Computed values

cubic K2CaAtO6 (Fm-3m) by r²SCAN => ΔEf -1.35 eV per atom
orthorhombic NaEuAsS4 (Ama2), (110) surface plane, terminated by S over S and S, from the bulk band edges by HSE => conduction band minimum below the vacuum level 4.35 eV
monoclinic La2Ru2Ge2B (C2/m) by r²SCAN => nearest-neighbour Ru–B distance 1.96 Å, nearest-neighbour Ru–Ge distance 2.45 Å, nearest-neighbour La–B distance 2.85 Å
tetragonal Ta4Nb4Rh (I4/mmm) by r²SCAN (remark: metallic, and in good metals electrons carry most of the heat) => B/G ratio 3.23, longitudinal sound velocity 4.77 km/s, S-wave velocity VS 2.23 km/s, average elastic wave velocity vm 2.51 km/s, characteristic Debye temperature Θ 289 K, κ_min 0.77 W m-1 K-1
rhombohedral PtSe2 (R-3m), for T = 300 K by r2SCAN+rVV10 => a-axis lattice thermal conductivity 60 W m-1 K-1, κ_lat (b axis) 60 W m-1 K-1, κph ∥ c 0.98 W m-1 K-1 [measured: PtSe2 (P-3m1): thermal conductivity 39.3 W/(m K) (in the basal plane, 119 nm thick flake, from Eg mode, optothermal Raman), thermal conductivity 4.6 W/(m K) (give or take 0.7, along c, at room temperature, by frequency-domain thermoreflectance, on a bulk crystal)]
SiO2 (P6322), -2.4% uniaxial strain along [0001] by r2SCAN+D4 => hole effective mass mh* harmonically averaged over directions 1.640 mₑ, strain-induced change in total energy 6.737 meV/atom, σ (uniaxial, tension positive) -5.552 GPa
wurtzite-derived MgGeN2 by r2SCAN+rVV10 => elastic shear modulus 91 GPa, modulus of elasticity 231 GPa
trigonal KTl3Mn2Cl9 (P-3m1) by r2SCAN+U+rVV10 => modulus of the Mn atomic spin moment with SO coupling 4.13 μB, net spin magnetic moment including spin–orbit interaction 9.00 μB per formula unit